Simulation summary

Compound & Space group & Case & lab value & Theory & Remark & Result \\
\hline
K$_{2}$ZnCoF$_{6}$ & Fm-3m & - & - & r2SCAN+U & - & magnetic moment 0.00 μB per atom \\
InTiWN$_{2}$ & Amm2 & - & - & r²SCAN & - & density 9.00 g/cm³; cohesive energy 5.84 eV/atom; states at Fermi level 0.33 per eV per atom \\
hexagonal Na$_{3}$Sb & P6$_{3}$/mmc & - & band gap = 1.1 eV (α) & LDA & - & calculated band gap 0.50 eV \\
tetragonal Ir$_{3}$Si(001)/trigonal lanthanum oxide (01-11) junction & - & - & - & r2SCAN+rVV10 & - & shortest distance across 2.03 Å; interface dipole 1.77 eV \\
La$_{2}$Zr$_{2}$O$_{7}$ & C2/m & - & - & r²SCAN & - & vibrational free energy (50 K) 57 meV/atom; vibrational free energy (100 K) 55 meV/atom; vibrational free energy (200 K) 43 meV/atom; vibrational free energy (298 K) 22 meV/atom; vibrational free energy (600 K) -78 meV/atom; vibrational free energy (1000 K) -267 meV/atom \\
Ti$_{4}$FeRu$_{3}$ & Pmmm & - & - & r²SCAN & - & magnetic moment 0.00 μB per atom \\
MnIrPt$_{6}$ & C2/m & - & - & r²SCAN & - & calculated band gap with spin-orbit coupling 0.00 eV \\
Pd$_{2}$InAl & P4/mmm & - & - & r²SCAN & - & wavelength (dip in reflectance) 580 nm; reflectance (dip in reflectance) 41 % \\
Al6C3N2 & R-3m & - & - & r²SCAN & - & specific heat at 300 K 0.803 J/(g K) \\
SrCaU$_{2}$O$_{8}$ & R-3m & - & - & r²SCAN & - & energy above hull 1 meV/atom; cohesive energy 6.59 eV/atom; density 7.66 g/cm³; formation energy with spin-orbit coupling -3.498 eV/atom \\
K(NH$_{3}$)$_{2}$NH$_{2}$ & C222$_{1}$ & - & - & r2SCAN and r2SCAN+rVV10 & - & highest polar longitudinal frequency 3475 cm-1 \\
Y2Zn3Ga2 & C2/m & - & - & r²SCAN & - & mean Bader charge (Y) 1.57 e; mean Bader charge (Zn) -0.48 e; mean Bader charge (Ga) -0.85 e \\
Sr$_{8}$RhPdAu$_{2}$ & P2/m & - & - & r²SCAN & - & elastic constant (C46) -1.2 GPa \\
a-La-Zr-Hf-O (cation ratio La:Zr:Hf = 43:38:19) & - & - & - & r2SCAN+rVV10 & a learned potential made the glass & density 6.477 g/cm³; Young's modulus 108.882 GPa; mean coordination of the cations 6.527; mean bond length 2.292 Å; formation energy -3.722 eV/atom \\
Mg$_{6}$Ir$_{11}$B$_{6}$ & Pmmm & - & - & r²SCAN & - & mean Bader basin volume (Mg) 5.1 Å³; mean Bader basin volume (Ir) 20.1 Å³; mean Bader basin volume (B) 6.6 Å³ \\
(001) BeZnSi$_{2}$As$_{4}$ surface & I-4 & outermost layer half a plane of As, subsurface ZnSi, from the bulk band edges & - & r²SCAN & - & surface ionization energy 5.46 eV \\
In$_{4}$As$_{3}$S & I-42m & - & - & linear response in r2SCAN & - & electron-phonon coupling λ 0.43 \\
K$_{2}$PmYO$_{4}$ & P2/m & - & - & r2SCAN shifted to the HSE06 gap & - & refractive index at 589 nm (perpendicular to the ab plane) 1.79; refractive index at 589 nm (along b) 1.87; refractive index at 589 nm (along a) 1.87 \\
Fe$_{2}$Pd$_{8}$Ag & C2/m & - & - & r2SCAN + spin-orbit coupling & - & magnetic anisotropy constant 0.67 MJ/m³; magnetic anisotropy energy 0.34 meV per magnetic atom; magnetic anisotropy field 2.6 T; magnetic hardness parameter 1.42; bound on the energy product 83 kJ/m³; spin magnetisation 0.65 T \\
Ag$_{2}$SiTe$_{3}$ & Cc & - & - & r2SCAN+rVV10 & - & elastic constant (C11) 57.2 GPa; elastic constant (C12) 28.7 GPa; elastic constant (C13) 25.4 GPa; elastic constant (C22) 75.4 GPa; elastic constant (C23) 31.1 GPa; elastic constant (C33) 66.6 GPa \\
La$_{3}$Te$_{2}$S & P-3m1 & - & - & r²SCAN & - & plasma energy 3.7 eV; root mean square Fermi speed 0.49 ×10⁶ m/s; states of both spins at Fermi level 0.68 per eV per atom; electron phonon coupling lambda 0.45; transport electron phonon coupling 0.51; phonon energy below which half of the transport coupling lies 10 meV \\
Ba$_{2}$Mg$_{3}$F$_{10}$ & C2/m & fluorine vacancy (V$_\text{F}$), site 4i at 0.26 0 0.72 & - & r2SCAN with HSE06 band edges & - & emission width at 300 K (hole capture at charge 0) 0.77 eV \\
La$_{4}$YIn$_{5}$ & P4/mmm & - & - & r²SCAN & - & bulk modulus 53 GPa \\
SrY$_{2}$Ru & P4/mmm & - & - & r²SCAN & - & energy above hull 88 meV/atom; cohesive energy 4.24 eV/atom; density 5.03 g/cm³ \\
(110) CrB-type YGe surface & Cmcm & 11.8 Å film & - & optB88-vdW & - & work function 2.64 eV \\
Lu$_{2}$S$_{2}$Te & Immm & - & - & r²SCAN & - & hole mass (harmonic mean over directions) 0.332 m_e \\
AuAg$_{4}$ & - & (110) thin film, about 9 Å thick ({210} on the underlying cubic axes), with Cu for the outermost Ag & - & PBEsol & - & mean distance to the nearest neighbour 2.637 Å; height between the outermost atoms 7.244 Å; distance from a replaced site to the nearest atom of the rest of the film 2.526 Å \\
MoRhNi & P63/mmc & - & - & HSE06 & - & magnetic moment 0.52 μB per atom \\
Rb$_{4}$Pt$_{2}$AsP & Amm2 & - & - & r2SCAN+rVV10 & - & mean Bader basin volume (Rb) 26.7 Å³; mean Bader basin volume (Pt) 29.8 Å³; mean Bader basin volume (As) 32.9 Å³; mean Bader basin volume (P) 29.9 Å³ \\
LaMgPd$_{2}$Zn$_{2}$ & P-3m1 & - & - & r²SCAN & - & mean Bader charge (La) 1.55 e; mean Bader charge (Mg) 1.56 e; mean Bader charge (Pd) -1.35 e; mean Bader charge (Zn) -0.21 e \\
Sc2Cr4Si3C3 & C2/c & - & - & r²SCAN & - & magnetic moment 0.00 μB per atom \\
X1 phase Y$_{2}$SiO$_{5}$ & - & - & Y2SiO5 (monoclinic, C2/c): static permittivity = 10.39 (single crystal, along b, 296 K, multi-mode whispering gallery microwave resonator) & r²SCAN & - & mean static permittivity 12.9; mean polar phonon 66 meV; mean phonon 51 meV \\